DFT results

DFT (r2SCAN) run on tetragonal InCu4Ti3 in No. 123 finished: net magnetic moment μ = 0.29 Bohr magnetons per atom
hybrid DFT (HSE06) run on monoclinic CaCr3P4O14 in No. 14 finished: magnitude of the largest Cr magnetic moment within atomic spheres = 3.21 μ_B
r2SCAN+U run on monoclinic VTi2Sr3O9 in No. 12 finished: maximum integrated spin magnetization within an atomic sphere = 0.75 μ_B
DFT (r2SCAN) run on tetragonal Rh2TaCa in No. 123 finished: L* = 73, CIE 1976 a* coordinate = -1, b* (CIELAB color) = -4, chroma C* = 4
r2SCAN+U shifted to the HSE06 gap run on monoclinic UCeNa2Cl8 in No. 10 finished: theoretical absorption onset energy minus bandgap = 0.00 eV, direct optical absorption onset E_onset at 10 μm⁻¹ = 4.93 eV, direct optical absorption coefficient α at λ = 589 nm = 0.00 per μm, maximum theoretical PV efficiency for a 0.5-micrometer-thick absorber (direct absorption only) = 3.4 %
r2SCAN-L run on A15 SnTa3, under 6 GPa pressure finished: average DOS within approximately ±0.2 eV of the Fermi level = 1.113 states/eV per atom
DFT (r2SCAN) run on (100)-oriented orthorhombic Pt3Fe2 surface in No. 43, 6.9 Å thick film finished: mean NN distance = 2.562 angstrom, vertical distance between the film's topmost and bottommost nuclei = 4.556 angstrom, shortest interatomic distance d_min = 2.534 angstrom
DFT (r2SCAN) run on trigonal PdRhCo in No. 156 finished: formation energy per atom = 0.04 eV atom⁻¹
MACE-MPA-0 (machine-learned potential) run on wolframite-type WNiO4, under biaxial strain of -0.75% in the (010) plane (remark: not the ground state) finished: lowest zone-center optical phonon frequency (negative if imaginary) = 108.8 1/cm
DFT (r2SCAN) run on monoclinic Y6C2NS3 in No. 12 finished: 4d orbital population per Y atom (occupied states) = 1.7, barycentre of the filled part of the Y 4d band referenced to the Fermi energy = -3.29 eV, 2p orbital population per C atom (occupied states) = 3.4, barycentre of the filled part of the C 2p band referenced to the Fermi energy = -1.98 eV, 2p orbital population per N atom (occupied states) = 4.2, barycentre of the filled part of the N 2p band referenced to the Fermi energy = -3.46 eV
DFT (r2SCAN) run on Sr2AgAu in Amm2 finished: elastic constant C44 = 17.2 GPa, elastic constant C55 = 21.7 GPa, elastic constant C66 = 19.1 GPa
HISS run on cubic Zn2AgPt in No. 225 finished: cell volume per atom = 14.9 A^3/atom
hybrid DFT (HSE06) run on NiFe2(PO4)2 in P21/c finished: theoretical min. direct gap = 3.56 eV
DFT (r2SCAN) run on TiP-type HfP finished: density of states at the Fermi level with spin-orbit coupling = 0.26 per eV per atom, cohesive energy including spin-orbit coupling = 6.14 eV atom⁻¹
DFT (r2SCAN) run on monoclinic In8Mg4Ba in No. 12, neutral Mg vacancy (VMg), supercell of 26 atoms finished: average outward relaxation of the first-neighbor shell around the defect = -0.084 angstrom, maximum host-atom displacement = 0.178 angstrom
r2SCAN+U run on trigonal MnZnAsO6 in No. 163 finished: density = 5.44 g cm⁻³
DFT (r2SCAN) run on monoclinic Al3ScN4 in No. 8, N 1s core electrons, reference: TiN, in space group 225 finished: BE relative to the VBM = 394.47 eV, BE shift = -2.70 eV, core-level shift in the initial-state approximation = -3.96 eV, screening correction to the initial-state core-level shift = 1.26 eV
r2SCAN with HSE06 band edges run on CaMg2 on β-Ga2O3(100) (remark: this method failed its lab check) finished: n-type Schottky barrier height = 0.05 eV, p-type Schottky barrier height = 4.13 eV
r2SCAN+rVV10 run on triclinic C22H28Cd3N2O14P2 in No. 2 finished: mean Bader charge on nitrogen atoms = -1.10 e, mean Bader charge on hydrogen atoms = 0.10 e, mean Bader charge on cadmium atoms = 1.42 e, mean Bader charge on carbon atoms = 0.32 e, mean Bader charge on phosphorus atoms = 3.68 e, mean Bader charge on oxygen atoms = -1.37 e
DFT (r2SCAN) run on double perovskite TaGaSr2O6 in No. 225 finished: band gap pressure coefficient = 13.2 meV/GPa, theoretical V(dE_g/dV) = -2.42 eV, theoretical derivative of the smallest direct gap with respect to ln V = -2.42 eV, modulus of hydrostatic compression = 183 GPa
DFT (r2SCAN) run on orthorhombic AmAl2EuO6 in No. 44 finished: net magnetic moment μ = 1.20 Bohr magnetons per atom
HSE06+D3 run on C6H8N2O2 in P21/c, at 1 GPa finished: cell volume per atom = 8.1 A^3/atom; vs experiment: C6H8N2O2 (P21/c) at ambient pressure: volume = 8.64 Å³/atom (173 K, diffraction)
r2SCAN+rVV10 run on orthorhombic MnAg2SiSe4 in No. 31 finished: spacing between the uppermost valence band and the next one of like spin = 0.00 eV
DFT (r2SCAN) run on orthorhombic Bi2Ag4O5 in No. 52 finished: B_0 = 42 GPa